Compound & Symmetry & Case & experiment & Theory & Remark & Formation energy [eV per atom] \\
\hline
D022 VAl3 & I4/mmm & - & formation enthalpy -111 kJ/mol (at 298 K, by calorimetry) & r2SCAN & - & -0.3 \\
C18H12ClN3O3 & P-1, triclinic & - & - & LDA & doubtful: it includes the strain energy of another functional's geometry & -0.2 \\
Na7Fe3O8 & P-1, triclinic & - & - & r²SCAN+U & - & -1.7 \\
Ru4Ir4Ni & I4/mmm, tetragonal & - & - & r2SCAN & - & 0.0 \\
Ba3PdO4 & I4/mmm & - & - & r²SCAN+rVV10 & - & -2.3 \\
VTaP2 & Pmc21, orthorhombic & - & - & HSE06 & - & -0.9 \\
Ga2AlAs3 & F222 & - & - & HSE06 & doubtful: it includes the strain energy of another functional's geometry & 0.0 \\
Re2AlGaSi2 & P4mm & 1 + 1 superlattice & - & PET-OMAD-S (machine-learned potential) & - & -0.4 \\